At the HSE06 level, AlLaTeO6 in P-31c shows a calculated smallest direct gap of 5.81 eV, a calculated band-gap energy (incl. SOC) of 5.63 eV and a calculated SOC-corrected minimum direct gap of 5.80 eV.

According to r2SCAN+U, Cs3PuO4(OH)2·3H2O in C2/c has an energy separation between the spin-up and spin-down valence band maxima of 0.19 eV and an energy separation between the spin-up and spin-down conduction band minima of 0.09 eV.

At the r2SCAN level, ordered Sc7Hf0.5Ti0.5 in Amm2 shows a Sc-3d N(E_F) per eV per Sc atom of 0.73, a Hf-5d N(E_F) per eV per Hf atom of 0.85 and a Ti-3d N(E_F) per eV per Ti atom of 1.07.

According to r2SCAN+rVV10, Bi3Sn2In2 in Cmmm has a calculated band-gap energy (incl. SOC) of 0.00 eV.

At the r2SCAN level, Hf3Zr3NiSb2 in P-62m shows a bulk modulus B of 128 GPa.

At the r2SCAN+U level, Ce7O12 in R-3 shows a formation energy of -3.82 eV/atom.

At the r2SCAN level, zinc orthotellurate in C2/c shows a Te–O nearest-neighbor distance of 1.91 Å and a Zn–O nearest-neighbor distance of 1.92 Å.

At the PBE0 level, the La_Zr–Y_Hf center in ordered Hf0.5Zr0.5O2 in Pc (long-range-ordered alloy) (remark: the host may rearrange around La_Zr–Y_Hf(+1)) shows a (+/0) defect level above the top of the valence band of 1.03 eV.

At the r2SCAN+rVV10 with HSE06 band edges level, the Ir(111)–trigonal boria-type B2O3(01−11) interface shows an n-type barrier height of 4.10 eV.

At the r2SCAN level, the Li_Mg defect in MgNaRb2F6 in Fm-3m (1-in-4 replacement) shows a substitution energy of 6.35 eV.

At the r2SCAN level, La6TeO12 in R-3 shows a modulus of rigidity of 54 GPa and an elastic modulus of 143 GPa.

According to r2SCAN, Ga2PdLa8 in C2/m has a main component V_zz of the EFG tensor at Pd of 4.38 ×10²¹ V/m², a η_Q(Pd) of 0.65, an unsigned quadrupole coupling constant (QCC) of Pd of 69.9 MHz, a position of the highest-frequency peak in the palladium NQR spectrum of 19.6 MHz, a main component V_zz of the EFG tensor at Ga of -2.53 ×10²¹ V/m² and a η_Q(Ga) of 0.88.

At the r2SCAN level, the (11-22) face of InCu4Lu in P63mc shows a surface energy γ of 1.54 J m-2.

At the r2SCAN level, BiSc5 in Cmmm shows a density of states at the Fermi energy of 0.89 per eV per atom.

In the lab, RhV (P4/mmm) shows a volume of 13.58 Å³/atom (diffraction). According to PBEsol, L10 RhV has a V/N of 13.3 Å^3/atom.

According to r2SCAN, La8Ge5I in I-4 has a mass density of 6.35 g/cm3, a decomposition energy (negative if stable) of 44 meV per atom, a cohesive energy of 4.70 eV/atom and a density of states at the Fermi level of 1.05 per eV per atom.